First-principles data

CdTi2 (I4/mmm, #139), under biaxial strain of +0.8% in the (001) plane
functional: vdW-DF-C09
electronic DOS in a window of about ±0.2 eV centered on the Fermi energy: 0.666 states/eV per atom
mean carrier speed at the Fermi energy: 2.750 10⁵ m/s
strain energy: 1.131 meV/atom
⟨σ∥⟩ (tension positive): 1.176 GPa

ordered BiIn0.5Ga0.5O3 (Pm, #6)
functional: r²SCAN+rVV10
volume per atom: 14.2 Å^3/atom

cesium auride (Pm-3m, #221)
functional: PET-OMAD-S (machine-learned potential)
Hill-averaged shear modulus GH: 8.30 GPa
Hill-averaged Young's modulus: 21.08 GPa
elastic modulus C11: 23.45 GPa
elastic modulus C12: 11.18 GPa
elastic modulus C44: 10.16 GPa
VRH Poisson's ratio: 0.270

I4Tl2Zn (P2_1, #4)
functional: PBE
ρ: 5.37 g/cm³
ΔE vs. competing phases: -1 meV/atom
E_coh: 2.14 eV/atom

CdF4K2 (I4/mmm, #139)
functional: r²SCAN
calculated minimum direct energy gap: 5.70 eV

Sc2GaN3 (P-3m1)
functional: GW (G₀W₀@PBE)
calculated E_gap: 1.74 eV

Ge2Ru (I4/mmm, #139)
functional: MACE-MPA-0 (machine-learned potential)
lowest zone-centre optic mode frequency (negative when imaginary): 122.7 cm^-1

zinc-blende cadmium telluride (F-43m, #216)
functional: r²SCAN+SOC
volume per atom: 35.3 Å^3/atom
measured: volume 34.01 Å³/atom (diffraction)

Cl6Hg4Ta (C2/m, #12)
functional: r²SCAN+rVV10
ρ: 7.30 g/cm³
E_coh: 2.77 eV/atom
total DOS at the Fermi energy: 0.125 per eV per atom

perovskite MnVO3 (Pnma)
functional: r²SCAN
remark: the magnetic order is undecided
magnetic moment per atom: 1.20 μB per atom

NaPtSi (Pnma)
functional: r²SCAN+rVV10, from the optical spectrum
ħω_p (Drude): 4.66 eV

Mn2Na3O12Sb3 (P1, #1)
functional: HSE06
HSE06 band gap: 3.05 eV

InAs/Al3InSb4 heterostructure with a cation-first interface and −1% strain in Al3InSb4
functional: PBEsol
absolute value of the barrier strain: 1.62 %

Cl4NaTl3 (Pm-3m, #221)
functional: r²SCAN
ρ: 5.12 g/cm³
ΔE vs. competing phases: 55 meV/atom
E_coh: 2.92 eV/atom

KBaBi (Pnma)
functional: HSE06
calculated minimum direct energy gap: 0.89 eV

AgCsHfS3 (Cmcm, #63)
functional: HSE06
calculated E_gap: 1.81 eV